First-principles data

According to GGA-PBEsol, SnGeSi [P3m1] (biaxially strained by -2% in the (0001) plane) (remark: without LO-TO splitting) has a highest zone-center phonon of 450 cm⁻¹.
At the PBEsol+U level, orthorhombic YTiO3 (remark: without LO-TO splitting) shows a highest zone-center phonon of 658 cm⁻¹. Experimentally, YTiO3 (Pnma) has a highest zone-centre phonon of 650 cm⁻¹ (single crystal, 80 K, polarized Raman scattering).
At the r²SCAN level, cubic Laves phase NbCo2 (biaxially strained by +3% in the (001) plane) (remark: without LO-TO splitting) shows a highest zone-center phonon of 337 cm⁻¹.
According to GGA-PBEsol, Cr2TaZrC4 [P2/m] (remark: not the ground state; without LO-TO splitting) has a highest zone-center phonon of 694 cm⁻¹.
According to PET-OMat-S (machine-learned potential), SnZn4Se5 [I4/mmm] (remark: without LO-TO splitting) has a highest zone-center phonon of 173 cm⁻¹.
According to HSE06+D3(BJ), HfSn2S6 [P-31m] (remark: without LO-TO splitting) has a highest zone-center phonon of 346 cm⁻¹.
According to r²SCAN, NiCr3S6 [R-3] (remark: without LO-TO splitting) has a highest zone-center phonon of 345 cm⁻¹.
According to HSE, CaTiIr2Ge [I-4m2] (remark: without LO-TO splitting) has a highest zone-center phonon of 299 cm⁻¹.
At the r²SCAN level, Cs2Li3I5 [C2/m] (under an applied pressure of 2 GPa) (remark: without LO-TO splitting) shows a highest zone-center phonon of 340 cm⁻¹.
According to HSE, Ba2Pd6SiAs [R-3m] (remark: without LO-TO splitting) has a highest zone-center phonon of 413 cm⁻¹.
According to GGA-PBEsol, V2Ru [P-3m1] (remark: without LO-TO splitting) has a highest zone-center phonon of 289 cm⁻¹.
At the GGA-PBEsol level, Ta2NiAu [P4mm] (remark: without LO-TO splitting) shows a highest zone-center phonon of 204 cm⁻¹.
According to r²SCAN, SbO2 [Pnna] (remark: has imaginary modes; without LO-TO splitting) has a highest zone-center phonon of 822 cm⁻¹.
At the r²SCAN level, IrS2 [Pnma] (remark: without LO-TO splitting) shows a highest zone-center phonon of 478 cm⁻¹.
At the r²SCAN+rVV10 level, MoO(P2O7) [C2/m] (remark: without LO-TO splitting) shows a highest zone-center phonon of 1301 cm⁻¹.
According to r²SCAN, AgMnTiS4 [Imma] (remark: has imaginary modes; without LO-TO splitting) has a highest zone-center phonon of 376 cm⁻¹.
According to GGA-PBEsol, alpha-CuInSe2 (uniaxial strain ε = -0.8% along [110]) (remark: without LO-TO splitting) has a highest zone-center phonon of 212 cm⁻¹. In experiments on unstrained CuInSe2 (I-42d), the highest zone-centre phonon is 212 cm⁻¹ (unpolarised far-infrared reflectivity).
At the r²SCAN level, Al4NPAs2 [P-42m] (biaxially strained by -1% in the (001) plane) (remark: without LO-TO splitting) shows a highest zone-center phonon of 514 cm⁻¹.
According to GGA-PBEsol, La2NiZn [Amm2] (remark: without LO-TO splitting) has a highest zone-center phonon of 181 cm⁻¹.
According to r²SCAN+rVV10, SrBi2Ta2O9 [Cmc2_1] (remark: without LO-TO splitting) has a highest zone-center phonon of 952 cm⁻¹.
At the GGA-PBEsol level, CdBeSeTe [R3m] (remark: without LO-TO splitting) shows a highest zone-center phonon of 466 cm⁻¹.
According to GGA-PBEsol, In2CN2O2 [P63/mmc] (remark: without LO-TO splitting) has a highest zone-center phonon of 2190 cm⁻¹.
According to GGA-PBEsol, BeGaB [F-43m] (remark: without LO-TO splitting) has a highest zone-center phonon of 460 cm⁻¹.
At the r²SCAN level, Au2ZnSiSe4 [I-4] (remark: without LO-TO splitting) shows a highest zone-center phonon of 377 cm⁻¹.
According to PET-OMat-S (machine-learned potential), YHf4Fe5 [P4/mmm] (remark: without LO-TO splitting) has a highest zone-center phonon of 240 cm⁻¹.
At the GGA-PBEsol level, Ac4Se3STe2 [Cm] (remark: without LO-TO splitting) shows a highest zone-center phonon of 228 cm⁻¹.
According to HSE, HfAlC2 [P4/mmm] (remark: without LO-TO splitting) has a highest zone-center phonon of 660 cm⁻¹.
According to GGA-PBEsol, Ti2AgCuAl2 [P-6m2] (remark: without LO-TO splitting) has a highest zone-center phonon of 346 cm⁻¹.
According to r²SCAN, HgZnO2 [I-42d] (remark: has imaginary modes; without LO-TO splitting) has a highest zone-center phonon of 531 cm⁻¹.
According to r²SCAN, Ba3In4O9 [R-3] (remark: without LO-TO splitting) has a highest zone-center phonon of 684 cm⁻¹.
At the LDA level, KAgC2 [P4/mmm] (remark: without LO-TO splitting) shows a highest zone-center phonon of 2001 cm⁻¹. As measured, it has a highest zone-centre phonon of 1963 cm⁻¹ (Raman).
According to GGA-PBEsol, BaCa3ZnTe5 [Cm] (remark: without LO-TO splitting) has a highest zone-center phonon of 207 cm⁻¹.